Simulation summary

Calculations on MgNiIr2B [#123] with r²SCAN yield an electrons per atom (filled shells, Ni 3d) of 8.8, a band centre from the Fermi level (filled shells, Ni 3d) of -2.10 eV, an electrons per atom (filled shells, Ir 5d) of 8.1, a band centre from the Fermi level (filled shells, Ir 5d) of -2.91 eV, an electrons per atom (filled shells, B 2p) of 2.8 and a band centre from the Fermi level (filled shells, B 2p) of -5.19 eV.
With GGA-PBEsol, we obtain for Li12MgZn12In4Ge16 [#217] a density of 5.03 g/cm³, an energy above competing phases of 112 meV/atom and a states at Fermi level of 0.38 per eV per atom.
Calculations on the Er_Y defect in YBO2Se [#36] with r²SCAN with HSE06 band edges (remark: 4f levels left out) yield a transition level above valence band (+1/0) of 0.06 eV and a transition level below conduction band (+1/0) of 3.22 eV.
With GGA-PBEsol, we obtain for SnSb2O6 [C2/c] (-1.6% biaxial strain in the (001) plane) a volume of 12.6 Å³ per atom.
With HSE06 with spin–orbit coupling, we obtain for Cd2OSe [#122] a undoped Seebeck coefficient with scattering by density of states (600 K) of -632 μV/K and a undoped Seebeck coefficient with scattering by density of states (900 K) of -396 μV/K.
With PBE0, we obtain for the Ga_Zr–Ti_Zr pair in monoclinic zirconia (remark: a level of Ga_Zr–Ti_Zr may be missing) a transition level above valence band (0/-1) of 1.22 eV, a transition level above valence band (-1/-2) of 4.33 eV and a transition level above valence band (-2/-3) of 5.57 eV.
With r²SCAN, we obtain for niobium phosphide (NbP) [#109] (at T = 300 K) (remark: metallic, and in good metals electrons carry most of the heat; the lattice part leaves out scattering by electrons, so may be too high) a lattice thermal conductivity (a) of 58 W/(m K), a lattice thermal conductivity (b) of 58 W/(m K) and a lattice thermal conductivity (c) of 39 W/(m K).
With r²SCAN with spin–orbit coupling, we obtain for electrons in the conduction band of La3Ga4Cl [#140] (remark: The undoped crystal's own electrons and holes change the coefficient by 10 μV/K or more up to 10²¹ per cm³ at 300 K, up to 10²¹ at 600 K and up to 10²¹ at 900 K, and the second set's often at heavier doping and lower temperature too. Those values, of which some even have their sign reversed, hang on the overlap, and on giving electrons and holes the same relaxation time. r2SCAN can close a real gap. HSE06 gives these bands no gap) a highest power factor over relaxation time (300 K) of 0.18 ×10¹⁰ W/(m K² s) and a highest power factor over relaxation time (600 K) of 0.043 ×10¹⁰ W/(m K² s).
Calculations on a rhombohedral CaGa2As2 (10-14)/rhombohedral YOF (0001) stack with r²SCAN+rVV10 yield a work of separation of 0.48 J/m², a shortest distance across of 2.35 Å and an interface dipole of 0.60 eV.
Calculations on the neutral v_O defect in SrCu2O2 [#141] with r²SCAN yield a change of the net moment by a vacancy of 0.00 μB.
Calculations on Be2Ge2AsP3 [#5] with r²SCAN (remark: without LO-TO splitting) yield a highest zone-center phonon frequency of 594 cm⁻¹.
Calculations on CoNiAg2Al6 [Amm2] with r²SCAN yield a calculated band gap of 0.00 eV.
With r²SCAN, we obtain for Zn2SnSiAs4 [#82] a volume of 23.3 Å³ per atom.
Calculations on Ca2MgPd2 [Immm] with r²SCAN yield an electrons per atom (filled shells, Pd 4d) of 9.7 and a band centre from the Fermi level (filled shells, Pd 4d) of -3.04 eV.
With r²SCAN+rVV10, we obtain for Ca4SnTe5 [#139] an electron density of states mass of 0.83 m_e, an effective density of conduction states at 300 K of 1.9e+19 per cm³, a distance to the next conduction band of 0.10 eV, a hole mass of 0.11 m_e, a hole density of states mass of 0.56 m_e and an effective density of valence states at 300 K of 1.1e+19 per cm³.
Calculations on ScZrNi4B4C2 [P4/mmm] with r²SCAN yield a net magnetic moment of 0.00 μB per atom.
With r²SCAN+U, we obtain for Ca3CoRhO6 [#15] a calculated least direct gap of 0.26 eV.
Calculations on Co2SbTe [#187] with r²SCAN (remark: metallic, and in good metals electrons carry most of the heat) yield a bulk over shear modulus of 1.69, a longitudinal sound speed of 4.32 km/s, a transverse sound speed of 2.49 km/s, a mean sound speed of 2.76 km/s, a Debye temperature of 312 K and a minimum lattice thermal conductivity of 0.75 W/(m K).
With r²SCAN, we obtain for ordered GaAs0.25P0.75 [#215] a band edge's slope at 300 K (conduction edge at a fixed lattice) of -0.22 meV/K, a band edge's zero point shift (conduction edge at a fixed lattice) of -35 meV and a band edge's shift at 300 K (conduction edge at a fixed lattice) of -81 meV.
Measurements on BN (F-43m) at ambient pressure find a volume of 5.91 Å³/atom (diffraction). Calculations on rhombohedral boron nitride (under 1.5 GPa pressure) with r²SCAN+rVV10 yield a volume of 8.5 Å³ per atom.
With r²SCAN with HSE06 band edges, we obtain for a Ca/InGaP2 (001) Schottky junction (remark: this method failed a lab check: a barrier's change between two contacts on one III–V crystal; this method failed a lab check: a barrier's change between two nitrides or other such compounds on Si or Ge) an electron barrier of 0.221 eV and a hole barrier of 1.51 eV.
With r²SCAN, we obtain for a single tin impurity atom in ditantalum nitride (Ta2N) [#162] (remark: it replaces Ta) a heat of solution at saturation of 3.42 eV and a change of volume of 4.6 Å³ per solute atom.
With r²SCAN, we obtain for Ca3IrAg2 [Cmmm] a mean Bader charge (Ca) of 1.32 e, a mean Bader charge (Ir) of -1.93 e and a mean Bader charge (Ag) of -1.01 e.
With HSE, we obtain for the v_Ca defect in orthorhombic calcium fluoride a transition level above valence band (0/-1) of 1.04 eV, a transition level below conduction band (0/-1) of 8.98 eV, a transition level above valence band (-1/-2) of 1.78 eV and a transition level below conduction band (-1/-2) of 8.24 eV.
In the lab, Li2RuO3 (monoclinic dimerized honeycomb (valence bond crystal), P21/m) shows a band gap of 0.11 eV (single crystal, 300 K, infrared reflectance with Tauc-Lorentz fit). Calculations on lithium ruthenate (Li2RuO3) [#15] with HSE yield a calculated least direct gap of 1.77 eV.
With r²SCAN with spin–orbit coupling, we obtain for electrons in the conduction band of CaCu4As2 [#166] (remark: The undoped crystal's own electrons and holes change the coefficient by 10 μV/K or more up to 10²¹ per cm³ at 300 K, up to 10²¹ at 600 K and up to 10²¹ at 900 K, and the second set's often at heavier doping and lower temperature too. Those values hang on the overlap, and on giving electrons and holes the same relaxation time. r2SCAN can close a real gap. HSE06 gives these bands no gap) a highest power factor over relaxation time (300 K) of 2.1 ×10¹⁰ W/(m K² s), a highest power factor over relaxation time (600 K) of 6.9 ×10¹⁰ W/(m K² s) and a highest power factor over relaxation time (900 K) of 9.6 ×10¹⁰ W/(m K² s).
With r²SCAN, we obtain for Ba2Cu2In [#15] a width of hyperbolic range of 0.00 eV and a mean interband ε2 from 800 to 2500 nm of 39.
With r²SCAN+rVV10, we obtain for SI2O6 [C2/c] an elastic constant (C11) of 140 GPa, an elastic constant (C12) of 81.2 GPa, an elastic constant (C13) of 6.3 GPa, an elastic constant (C22) of 86.6 GPa, an elastic constant (C23) of 9.1 GPa and an elastic constant (C33) of 32.0 GPa.
With r²SCAN, we obtain for a disordered solid solution of Cu2CdSnSe0.417S3.583 [#121] a formation energy of -0.52 eV per atom.
Calculations on manganese aluminum germanide (MnAlGe) [#62] with GGA-PBEsol yield a lowest optical phonon at the zone centre (negative if imaginary) of 119.4 cm⁻¹.
With r²SCAN+rVV10, we obtain for AlSiSe3 [P-31m] a shear modulus of 21 GPa and a Young's modulus of 54 GPa.
With r²SCAN+rVV10, we obtain for cadmium hydroxyfluoride (Cd(OH)F) [#19] a shear modulus of 26 GPa and a Young's modulus of 72 GPa.